First-principles data

r²SCAN predicts that delafossite YCuO2 in R-3m, no. 166 (remark: doubtful) has a directionally averaged hole effective mass (harmonic mean) of 4.355 m₀. r²SCAN predicts that PbSO4 in I4_1/a, no. 88 has a calculated E_g (direct) of 4.61 eV. LDA (VWN) gives wurtzite BeTe a calculated E_g (direct) of 2.780 eV. When BeTe (F-43m) is measured, the smallest direct gap is 4.2 eV. BKS (force field) gives stishovite (SiO2) in P42/mnm (+1% uniaxial strain along [100]) an elastic strain energy of 1.220 meV atom⁻¹ and a uniaxial stress (tension positive) of 5.138 GPa. a calculation of effective masses (r²SCAN on HSE06+D3's structure, without spin-orbit coupling) predicts that K2PdBr6 in Fm-3m has a direction-averaged hole mass of 1.28 m₀, a conduction-band density of states effective mass of 0.83 m₀, a lightest principal electron mass of 0.42 m₀, an effective electron mass m_n* in the direction of largest mass of 0.42 m₀, an energy separation to the next conduction band at the CBM of 1.33 eV and a hole density-of-states effective mass of 5.26 m₀. r²SCAN+rVV10 gives Cs4SrSn3Se9 in R3, no. 146 a V/N of 34.9 Å^3/atom. Measurements on it find a volume of 34.71 Å³/atom (293 K, diffraction). r²SCAN predicts that Li5ScIr2 in I-42d has a crystal density of 6.66 g/cm³, an atomization energy per atom of 3.46 eV/atom and an electronic DOS g(E_F) of 0.39 per eV per atom. r²SCAN+U gives SrNiF6 in R-3m, no. 166 a bulk modulus B of 67 GPa.